Ba2SnS4 (space group P21/m) by HSE06 -> calculated band gap 3.26 eV
AcH2F (space group P63/mmc) by HSE06 -> calculated band gap 3.31 eV
WPt2Au (space group P4/mmm) by r²SCAN -> calculated band gap 0.00 eV
NaCaBeCl5 (space group C2/c) by HSE06 -> calculated band gap 6.81 eV
La3Ir0.125Nb0.875O7 (space group Cmcm), disordered solid solution by HSE06 -> calculated band gap 1.84 eV
MgScS2 (space group R-3m) by HSE06 -> calculated band gap 0.00 eV
BaCa2MnCl8 (space group P2/m) by HSE06 -> calculated band gap 5.53 eV
La3ThO5N (space group P-3m1) by HSE06 -> calculated band gap 3.87 eV
C8H6Te2 (space group P21/c) by TPSSh -> calculated band gap 2.60 eV
K3LiSi4 (space group Pnma) by HSE06 -> calculated band gap 2.14 eV
CsInSe3 (space group Cc) by N12-SX -> calculated band gap 2.67 eV
Ra2LaOsO6 (space group Fm-3m), biaxially strained by +2% in the (001) plane by HSE06 -> calculated band gap 1.87 eV
CuTaS3 (space group Pnma) by HSE06 -> calculated band gap 1.15 eV [experimental value: optical gap = 1.0 eV (roughly, at an unstated temperature, by diffuse reflectance, on a powder)]
triclinic BiNbO4 by DD-r2SCANH with spin-orbit coupling -> calculated band gap 4.14 eV [experimental value: optical gap = 3.36 eV (at an unstated temperature, by diffuse reflectance, on a polycrystal)]
Zr2MoAu (space group Fm-3m), +1% biaxial strain in the (001) plane by PBEsol -> calculated band gap 0.00 eV
YbCrPoO6 (space group P-31c) by r²SCAN -> calculated band gap 0.12 eV